We ran r2SCAN+rVV10 on WMo2Te2Se4 (P3m1) and found that its volume is 22.9 Å³/atom. When Sm3BiO6 (Ia-3) is calculated with r²SCAN, the volume is 16.5 Å³/atom. When Ti3Cr2Ga6 (Pmmn) is calculated with r²SCAN, the volume is 15.4 Å³/atom. We ran PBEsol on GaAl3P2As2 (Amm2) ((010) in-plane biaxial strain of -0.8%) and found that its volume is 21.3 Å³/atom. When sodium yttrium oxide (P6_3/mmc) is calculated with TM, the volume is 13.9 Å³/atom. In experiments on NaYO2 (C2/c), the volume is 13.62 Å³/atom (diffraction). We ran r²SCAN on LaMgIn2Al (I-4m2) and found that its volume is 25.2 Å³/atom. We ran r2SCAN+rVV10 on SrTh2B2O8 (R-3m) and found that its volume is 10.9 Å³/atom. We ran PBEsol+D4 on CmS2 (P2_1/m) (-1.6% axial strain in the [001] direction) and found that its volume is 18.7 Å³/atom. When K3NaV2Cl9 (C2/m) is calculated with r2SCAN+U+rVV10, the volume is 24.7 Å³/atom. We ran HSE06 on MgZrCuAg (F-43m) and found that its volume is 17.7 Å³/atom. We ran PET-MAD-S 1.6 (machine-learned potential) on InAlP2 (Pmm2) and found that its volume is 23.0 Å³/atom. When CoCuIn (I4mm) (at a pressure of 4 GPa) is calculated with optB88-vdW, the volume is 13.9 Å³/atom. When Cs2LaCuBr6 (P-3m1) is calculated with r2SCAN+rVV10, the volume is 34.4 Å³/atom. We ran r2SCAN+rVV10 on GeSi3S8 (P-4) and found that its volume is 22.1 Å³/atom. When C13H14N2O2S (P2_1) is calculated with r2SCAN+rVV10, the volume is 9.4 Å³/atom. We ran MACE-MPA-0+D3(BJ) (machine-learned potential) on C10H24N2O4 (C2/m) and found that its volume is 8.9 Å³/atom. Measurements on it find a volume of 9.15 Å³/atom (298 K, diffraction). We ran r2SCAN50 on cubic perovskite calcium stannate and found that its volume is 12.5 Å³/atom. Measurements on it find a volume of 10.97 Å³/atom (diffraction). We ran OFR2 on YAlCO (P6_3mc) and found that its volume is 13.3 Å³/atom. We ran r²SCAN on Gd3Tl7 (Cmmm) and found that its volume is 27.1 Å³/atom. When Ba2CrSbO6 (Fm-3m) ((111) in-plane biaxial strain of +0.75%) is calculated with PBE0, the volume is 13.1 Å³/atom. We ran HSE06+D3(BJ) on BiIn2SbTe6 (Cm) and found that its volume is 30.4 Å³/atom. We ran r2SCAN+rVV10 on CsRb2ScCl6 (P2_1/c) and found that its volume is 32.6 Å³/atom. We ran r2SCAN+U on Co8AlO4(PO4)3F4 (P1) and found that its volume is 11.1 Å³/atom. We ran r²SCAN on CaNiIrGa2 (I-4m2) and found that its volume is 17.3 Å³/atom.